Calculated properties

formula, space group, method, volume per atom [Å³/atom], measured
Zr₃O, "R3̄c, #167", r2SCAN, 18.0, volume 17.83 Å³/atom (diffraction)
MgHf₃N₄, "Pm3̄m, #221", r2SCAN, 11.3, -
LaHf₂N₃, "P6₃/mmc, #194", r2SCAN, 13.6, -
Sn₂TiO₄, "P4₂/mbc, #135", r2SCAN+D3(BJ)-ATM, 15.2, -
antimony trifluoride, "Pm3̄m, #221", r2SCAN, 21.2, SbF3 (Ama2): volume 16.76 Å³/atom (diffraction)
Ti3Mn2Pd, P4/mmm, r2SCAN, 13.8, -
MgZn₂N₂, "P3̄m1, #164", r2SCAN, 10.9, -
Sc2S3, Fddd, r2SCAN, 21.4, -